First-principles data

r²SCAN+rVV10 predicts that TaN(10-11) [P-62m] on tetragonal CuAl2(101) has a work of separation of 2.57 J m⁻², a minimum atom–atom distance between film and substrate of 1.89 Å and a contact potential of -0.65 eV.
r²SCAN + SOC gives BaHfOS2 [P4/mmm] an intrinsic electrical conductivity in the a direction divided by the relaxation time at 900 K of 0.0014 ×10¹⁸ per Ω m s and a σc/τ (undoped, 900 K) of 0.00027 ×10¹⁸ per Ω m s.
r2SCAN meta-GGA gives Mg5Ga [Cmmm] a resistivity × MFP, worst axis of 10.2 ×10⁻¹⁶ Ω m².
r2SCAN meta-GGA gives rhombohedral Al2ZnGeO6 [R3] a density of 5.254 g/cc, an average nearest-neighbour interatomic distance of 1.874 Å, a unit-cell parameter a of 4.881 Å, a unit cell dimension c of 13.23 Å and a ⟨d⟩ from the Ge site to its 6 NNs of 1.905 Å.
r2SCAN meta-GGA predicts that monoclinic PbSnGe3Si3 [Pm] has a lowest q = 0 optical phonon frequency ν_opt (minus sign if imaginary) of 43.65 1/cm.
r²SCAN with HSE06 band edges gives Zr3In on c-BN(110) (remark: this method failed its lab check) an electron Schottky barrier of 3.46 eV and a hole Schottky barrier of 2.33 eV.
r2SCAN meta-GGA gives monoclinic lanthanum calcium borate [C2] an rms vibrational amplitude of calcium along a single axis at T = 298 K of 0.081 Å, an rms vibrational amplitude of lanthanum along a single axis at T = 298 K of 0.068 Å, an rms vibrational amplitude of boron along a single axis at T = 298 K of 0.071 Å and an rms vibrational amplitude of oxygen along a single axis at T = 298 K of 0.082 Å.
r2SCAN meta-GGA gives trigonal Bi2Rh4La3Sb2 [P-3m1] an average imaginary part of the interband relative permittivity (800–2500 nm) of 28.
PBE+D3 predicts that rock-salt EuS [Fm-3m] has a bulk modulus B of 57 GPa. As measured, it has a bulk modulus of 60 GPa.
r2SCAN meta-GGA gives rhombohedral Al5Ga3As4Sb4 [R3m] a lowest q = 0 optical phonon frequency ν_opt (minus sign if imaginary) of 28.20 1/cm, an isotropic average of the lattice thermal conductivity tensor at room temperature of 22.93 W m-1 K-1, a 300 K lattice thermal conductivity (LTC) transverse to the c axis of 26.47 W m-1 K-1, a c-axis component of the lattice thermal conductivity tensor at room temperature of 15.84 W m-1 K-1 and an average lattice thermal conductivity of the isotopically pure crystal at room temperature of 23.32 W m-1 K-1.
r²SCAN+rVV10 predicts that monoclinic C10H19NO [P21] has a magnitude of e²qQ/h at the N site of 3.40 MHz and a highest N NQR frequency of 2.83 MHz.
r2SCAN meta-GGA gives diamond(100) contacted by Al an interface energy E_int of 3.42 J m⁻².
r2SCAN meta-GGA gives CdI2-type hafnium disulphide an optical dielectric constant calculated with r2SCAN of 7.51. In the lab, it shows an electronic permittivity of 6.2 (in the basal plane).
r2SCAN meta-GGA predicts that a (0001)-oriented surface of hexagonal AlY4N3 [P63/mmc] has a surface formation energy of 1.6 J m⁻².
r2SCAN meta-GGA gives hexagonal Nb2TiB6 [P6/mmm] a first-neighbor distance r(B–B) of 1.76 Å, a nearest-neighbour Ti–B distance of 2.41 Å and a nearest-neighbour Nb–B distance of 2.43 Å.
DFT-LDA predicts that cubic AlMgBr6 [Fm-3m] has a mean atomic volume of 32 Å³/atom.